Calculated properties

At the r2SCAN level, wolframite-type zinc tungstate shows a density of 7.91 g/cm³, an energy above competing phases of -54 meV/atom and a cohesive energy of 5.61 eV/atom. Experiment gives it a density of 7.872 g/cm³ (sanmartinite, X-ray density).
According to HSE06, with the vacuum from r²SCAN+rVV10, the (001) surface of I-Cu2WS4 in I-42m has a surface ionisation energy by HSE06 of 6.31 eV and a surface electron affinity by HSE06 at the most stable face of 3.97 eV.
According to r2SCAN, the Sr-Ag-Au compound Sr$_2$AgAu in Amm2 has an energy of formation of -0.56 eV per atom.
At the anisotropic Eliashberg theory in r²SCAN level, Na2PdH3 in Immm shows a superconducting temperature by anisotropic Eliashberg theory in r2SCAN of 3.3 K.
According to r2SCAN, cesium tetraiodomercurate(II) in P2$_1$/m has a net moment of 0.00 μB per atom.
According to VASP (PBEsol with hybrid band edges), 4H-SiC, doped with 10^20 cm⁻³ Al, grown at 2175 °C with anion share 0.5 and 10^−1 bar of hydrogen (remark: hydrogen from H2 or its compound with the anion, whichever gives it the lower chemical potential) has a log10 of the holes per cm³ of 17.38, a log10 of the solubility per cm³ of 20.24 and a supersaturation of -0.191 eV.
At the PBEsol level, hcp aluminum (remark: without LO-TO splitting) shows a top optical phonon of 319 cm⁻¹.
According to r²SCAN+rVV10, KVO2F2 in P21 (no spin) has an energy of formation of -2.88 eV per atom.
At the PET-OMat-S+D3(BJ) (machine-learned potential) level, ordered Al$_{0.5}$In$_{0.5}$N in R$\bar{3}$m shows a volume of 10.4 Å³ per atom.
According to PBEsol, Reuss's bound at 300 K, NdOsRhB$_2$ (neodymium osmium rhodium boride) in Fdd2 has a Reuss bulk modulus at 300 K by PBEsol of 187 GPa.
According to r2SCAN, Ti$_2$NbO$_3$ (titanium niobium oxide) in P4/mmm has a calculated band gap of 0.00 eV.
According to HSE06, Y$_2$CI$_2$ in P$\bar{3}$m1 has a calculated least direct gap of 1.63 eV and a density of 5.08 g/cm³.
According to r2SCAN, hafnium monoxide in P$\bar{6}$2m has a shear modulus of 140 GPa and a Young's modulus of 347 GPa.
According to PBEsol+D3(BJ), the (11$\bar{2}$0) Zn$_3$GeO$_4$ surface in R3m (8.5 Å slab) has a calculated smallest direct gap of 1.162 eV.
According to PBEsol, silver subfluoride (Ag2F) in P-3m1 (-1% uniaxial strain along [1-100]) (remark: without LO-TO splitting) has a top optical phonon of 258 cm⁻¹.
According to PBE, Li$_2$PdO$_2$ (lithium palladium oxide) in Immm has a volume of 10.9 Å³ per atom. When it is measured, the volume is 10.41 Å³/atom (diffraction).